Crystal & Space group & System & experiment & Theory & Remark & Atomic volume [Å³ per atom] \\
\hline
monoclinic BaNiFeF7 & Cc & - & - & r2SCAN+U & - & 13 \\
tetragonal Hf5Mn4Rh & P4/mmm & - & - & r²SCAN & - & 17 \\
triclinic TiPd7I & P-1 & - & - & r2SCAN+rVV10 & - & 17 \\
orthorhombic C3H6AgClN4 & Pnma & - & volume 11.16 Å³/atom (100 K, diffraction) & r2SCAN+rVV10 & - & 11 \\
AuBe5-type ZrNi5 & - & - & - & B3LYP & - & 13 \\
tetragonal ordered GeTe0.8Se0.2 & I4/mmm & - & - & r2SCAN+rVV10 & - & 25 \\
tetragonal Cs2BaU2O7 & I4/mmm & - & - & r2SCAN+U & - & 19 \\
C15 CaPt2 & Fd-3m & - & - & GGA-PBEsol & - & 18 \\
tetragonal CrNi5As & P4/mmm & - & - & r²SCAN & - & 12 \\
orthorhombic AtI3 & Cmc2_1 & - & - & rVV10 & - & 44 \\
trigonal SrMgCu2Si2 & P-3m1 & - & - & r2SCAN+rVV10 & - & 18 \\
Ba2AuIn3 & Cm & - & - & r²SCAN & - & 31 \\
tetragonal VW2B2 & P4/mbm & - & - & LDA & - & 11 \\
AlHf4N4 & I4/m & at 4 GPa & - & GGA-PBEsol & - & 12 \\
monoclinic K4Ge(P2S6)2 & C2/c & - & volume 25.91 Å³/atom (293 K, diffraction) & vdW-DF-cx & - & 25 \\
tetragonal CClN & I4mm & at 3 GPa & CClN (Pmmn) at ambient pressure: volume 21.63 Å³/atom (diffraction) & r2SCAN+D3(BJ) & - & 18 \\
monoclinic ReSnTeS2Se & Cm & +1.5% biaxial strain in the (010) plane & - & PET-OMAD-S (machine-learned potential) & - & 24 \\
Y3ZrAg2 & P4/mmm & - & - & r²SCAN & - & 25 \\
SrNi2Al & R-3m & - & - & SCAN+rVV10 & - & 19 \\
hexagonal LiAgV2Te3 & P6_3mc & - & - & r²SCAN & - & 23 \\
tetragonal Pd6NiBi & P4/mmm & - & - & r²SCAN & doubtful & 16 \\
YCF7 & P21 & - & - & r2SCAN+rVV10 & - & 13 \\
monoclinic Ag2CdSiSSe3 & Cm & - & - & GGA-PBEsol & - & 24 \\
SrZnAl & C2/m & - & - & r²SCAN & - & 24 \\
YCrxMn1−xO3 (x = 0.75) & Pnma & disordered solid solution & - & r2SCAN+U & - & 11 \\
monoclinic RbCuCrF6 & C2 & - & - & r2SCAN+U & - & 15 \\
orthorhombic LiMgAlP2 & Pna2_1 & - & - & r²SCAN & - & 19 \\
trigonal Mo3Rh2Pt & P3m1 & - & - & mBEEF & - & 15 \\
orthorhombic Sc5GaN6 & Pmmm & - & - & r²SCAN & - & 11 \\
NiPtBi3 & P21/m & - & - & PET-OMAD-S (machine-learned potential) & - & 23 \\
WTeSe & Pnma & - & - & HSE06+D3 & - & 21 \\
orthorhombic Ca4AgSnN2 & Amm2 & +2.4% uniaxial strain along [001] & - & r²SCAN & - & 22 \\